First-principles data

ZnTe [F-43m] | DFT (PBEsol) | direction-averaged CLTE at 300 K 7.832 10⁻⁶/K | mode-averaged Grüneisen parameter at T = 300 K 0.833 | molar heat capacity at constant pressure and 300 K 48.36 J/(mol K) | third-law entropy at 298.15 K 81.98 J/(mol K); vs experiment: linear thermal expansion coefficient = 8.33 10⁻⁶/K (300 K, handbook value), Grüneisen parameter = 0.07 (zincblende, low-temperature limit, from thermal expansion), heat capacity = 49.52 J/(mol K) (298.15 K, adiabatic calorimetry), standard entropy = 78.2 J/(mol K) (298 K)
UBN [Cmcm] | PBEsol, harmonic | edge ratio ν_high/ν_low of the lowest-frequency vibrational band gap calculated with PBEsol (1 if no gap opens) 2.3 | phonon zero-point energy (ZPE) with the PBEsol functional 80.6 meV atom⁻¹ | PBEsol vibrational entropy S_vib at 298 K 52.2 J/(mol K)
brannerite-type zinc metavanadate (ZnV2O6), temperature: 300 | self-consistent phonons (a learned potential corrected by PBEsol, on DFT's structure as the potential relaxed it when warm) | SCPH phonon entropy at 300 K using a machine-learned potential corrected to PBEsol 171.9 J/(mol K)
CsBaBiF6 [P21/m] | PET-MAD, harmonic (on a structure that the potential relaxed and DFT didn't) | upper edge divided by lower edge of the lowest-frequency gap in the phonon spectrum computed with a machine-learning force field (1 without a gap) 1.08 | MLIP zero-point energy E_ZPE 32.7 meV atom⁻¹ | S_vib (298 K, MLIP) 317.7 J/(mol K) | harmonic heat capacity at 298 K by a learned potential 207.9 J/(mol K)
InGa2AlP4 [P-42m] | DFT (PBEsol) | lowest zone-center optical phonon frequency (negative if imaginary) 77.16 cm⁻¹ | direction-averaged CLTE at 300 K 4.010 10⁻⁶/K | mode-averaged Grüneisen parameter at T = 300 K 0.568 | molar heat capacity at constant pressure and 300 K 174.48 J/(mol K) | third-law entropy at 298.15 K 214.16 J/(mol K)
theta-TaN [P-6m2] | PBEsol, harmonic | edge ratio ν_high/ν_low of the lowest-frequency vibrational band gap calculated with PBEsol (1 if no gap opens) 1.69 | phonon zero-point energy (ZPE) with the PBEsol functional 70.9 meV atom⁻¹ | PBEsol vibrational entropy S_vib at 298 K 34.2 J/(mol K); vs experiment: TaN (phase not stated): standard entropy = 41.8 J/(mol K) (single crystal, 298 K)
NpPd2Ge2 [I4/mmm] | PET-OMat, by thermodynamic integration | uMLIP-predicted melting point 937 K | uMLIP-predicted latent heat of melting 69.0 kJ/mol | volume change on melting (universal potential) 0.1 %
In2BaO4 [Fd-3m] | PBEsol, harmonic, at constant volume | harmonic C_v(298 K) from PBEsol 147.7 J/(mol K)
potassium metagallate (KGaO2) [P212121] | PBEsol, quasi-harmonic to first order, at constant pressure | isobaric heat capacity C_p at 300 K (PBEsol) 83.6 J/(mol K)
Cr2YLu5O12 [P1], element: Cr | PET-OMat, harmonic (on a structure that the potential relaxed and DFT didn't) | upper edge divided by lower edge of the lowest-frequency gap in the phonon spectrum computed with a machine-learning force field (1 without a gap) 1.05 | MLIP zero-point energy E_ZPE 61.2 meV atom⁻¹ | S_vib (298 K, MLIP) 406 J/(mol K) | harmonic heat capacity at 298 K by a learned potential 396 J/(mol K) | average vibrational frequency of Cr from a machine-learning potential 306 cm⁻¹ | one-dimensional root-mean-square displacement of chromium at 298 K (MLIP) 0.059 Å
PbPr2N [P63/mmc] | PBEsol, quasi-harmonic to first order, at constant pressure | isobaric heat capacity C_p at 300 K (PBEsol) 95.2 J/(mol K)
Heusler Ga2IrLi | DFT (PBEsol) | lowest zone-center optical phonon frequency (negative if imaginary) 149.1 cm⁻¹ | direction-averaged CLTE at 300 K 12.81 10⁻⁶/K | mode-averaged Grüneisen parameter at T = 300 K 1.914 | molar heat capacity at constant pressure and 300 K 94.08 J/(mol K) | third-law entropy at 298.15 K 132.12 J/(mol K)
HgThAsP [P3m1] | PBEsol, harmonic, at constant volume | harmonic C_v(298 K) from PBEsol 95.2 J/(mol K)
Ga4SbAs3 [P-43m] | DFT (PBEsol) | direction-averaged CLTE at 300 K 6.392 10⁻⁶/K | mode-averaged Grüneisen parameter at T = 300 K 0.759 | molar heat capacity at constant pressure and 300 K 188.24 J/(mol K) | third-law entropy at 298.15 K 277.12 J/(mol K)
MoMgF6 [R-3] | harmonic phonons (r²SCAN+U, with PBE+U's Born charges) | r2SCAN+U vibrational entropy S_vib at 298 K 188.0 J/(mol K) | lowest phonon frequency at cell-doubling wave vectors (r2SCAN+U, negative if imaginary) 66 cm⁻¹ | first phononic bandgap edge ratio f_upper/f_lower from r2SCAN+U (1 when there is no gap) 1.1 | highest Γ-point phonon frequency without LO-TO splitting (r2SCAN+U) 647 cm⁻¹ | imaginary soft-mode frequency from r2SCAN with a Hubbard U correction (most negative value, 0 if none) 0 cm⁻¹ | lowest optical phonon frequency at Γ from r2SCAN+U (negative if imaginary) 107 cm⁻¹
Ta4ZrH5 [Cccm], element: H | a learned potential, harmonic, at constant volume, on a structure that the potential relaxed and DFT didn't | harmonic heat capacity at 298 K by a learned potential 128 J/(mol K)